Computed values

Ti4TaCrSi4 (P3m1) | PET-OMat-S (machine-learned potential) (remark: without LO-TO splitting) | top zone-centre optical mode 427 cm-1
CaSr3Ba2S6 (#12) | r2SCAN+rVV10 (remark: without LO-TO splitting) | top zone-centre optical mode 254 cm-1
CaAgSbO4 (I-4) | MACE-MPA-0 (machine-learned potential) (remark: doubtful: it relaxed to a cell whose proportions differ from the given one's by over 8%; without LO-TO splitting) | top zone-centre optical mode 711 cm-1
Mo4WTa (#65) | r²SCAN (remark: without LO-TO splitting) | top zone-centre optical mode 284 cm-1
Bi2Mg6N (#225) | r²SCAN (remark: without LO-TO splitting) | top zone-centre optical mode 404 cm-1
MgHg2Se2Te (Imm2) | r²SCAN (remark: without LO-TO splitting) | top zone-centre optical mode 278 cm-1
La2CdBaO5 (#71), using the BaMgLa2O5 cell parameters | GGA-PBEsol (remark: without LO-TO splitting) | top zone-centre optical mode 942 cm-1
Mg2SrH6 (#123) | vdW-DF-C09 (remark: without LO-TO splitting) | top zone-centre optical mode 1699 cm-1
quadruple perovskite Mn4Cu3CaO12 | PBEsol+U (remark: without LO-TO splitting) | top zone-centre optical mode 656 cm-1
SnPd8Ge (#12) | MACE-MPA-0 (machine-learned potential) (remark: without LO-TO splitting) | top zone-centre optical mode 232 cm-1
NbLaMg2O6 (#146) | r²SCAN (remark: without LO-TO splitting) | top zone-centre optical mode 708 cm-1
LaTaN2Se (P4mm) | GGA-PBEsol (remark: without LO-TO splitting) | top zone-centre optical mode 580 cm-1
FeMn4 (I4/m) | HSE (remark: not the ground state; doubtful; without LO-TO splitting) | top zone-centre optical mode 279 cm-1
CdZn4Se4Te (R3m), -0.8% biaxial strain in the (11-20) plane | SevenNet-l3i5 (machine-learned potential) (remark: without LO-TO splitting) | top zone-centre optical mode 212 cm-1
Zr5Zn (P-62m), +1.5% shear strain between [1-100] and [11-20] | GGA-PBEsol (remark: without LO-TO splitting) | top zone-centre optical mode 190 cm-1
Heusler GaMnCo2, biaxially strained by -1% in the (111) plane | HSE (remark: doubtful; without LO-TO splitting) | top zone-centre optical mode 264 cm-1 [experiment: GaMnCo2 (Fm-3m): highest zone-centre phonon = 260 cm⁻¹ (film, room-temperature infrared reflectance and transmittance)]
Al7P5Sb2 (#160) | GFN1-xTB (tight binding) (remark: without LO-TO splitting) | top zone-centre optical mode 457 cm-1
MgCuZn2 (I4/mmm) | BEEF-vdW (remark: without LO-TO splitting) | top zone-centre optical mode 271 cm-1
Bi2MgCaBa (#36) | r2SCAN+rVV10 (remark: without LO-TO splitting) | top zone-centre optical mode 242 cm-1
Ni3Ti-type Pd3Zr | r²SCAN (remark: without LO-TO splitting) | top zone-centre optical mode 212 cm-1
NiTaSi (#216), pressure: 10 GPa | GGA-PBEsol (remark: without LO-TO splitting) | top zone-centre optical mode 337 cm-1
C16H15 (#2) | r2SCAN+D4 (remark: doubtful: the cell isn't fully relaxed; without LO-TO splitting) | top zone-centre optical mode 3168 cm-1
KGeP (#186) | PET-OMAD-S (machine-learned potential) (remark: without LO-TO splitting) | top zone-centre optical mode 349 cm-1
TiTa2V3N6 (P3m1) | GGA-PBEsol (remark: without LO-TO splitting) | top zone-centre optical mode 662 cm-1
Ga2NP (#160), under biaxial strain of +3% in the (0001) plane, other dimensions fixed | GGA-PBEsol (remark: without LO-TO splitting) | top zone-centre optical mode 597 cm-1
NiRh2ScB (#123) | WC (remark: without LO-TO splitting) | top zone-centre optical mode 644 cm-1
Ge4Si3C (#6), biaxially strained by -1.2% in the (100) plane | GGA-PBEsol (remark: without LO-TO splitting) | top zone-centre optical mode 596 cm-1
AuRb2Br (#123) | GGA-PBEsol (remark: without LO-TO splitting) | top zone-centre optical mode 98 cm-1
HfK2Cl2I4 (#12) | HSE (remark: without LO-TO splitting) | top zone-centre optical mode 292 cm-1
Mg3TeO6 (#148) | r²SCAN (remark: without LO-TO splitting) | top zone-centre optical mode 778 cm-1
Heusler SnFe2Ti (#225), +1.8% shear, axes [001] and [110] | GGA-PBEsol (remark: without LO-TO splitting) | top zone-centre optical mode 275 cm-1
Ga7P3Bi3Sb (#160) | SevenNet-l3i5 (machine-learned potential) (remark: without LO-TO splitting) | top zone-centre optical mode 333 cm-1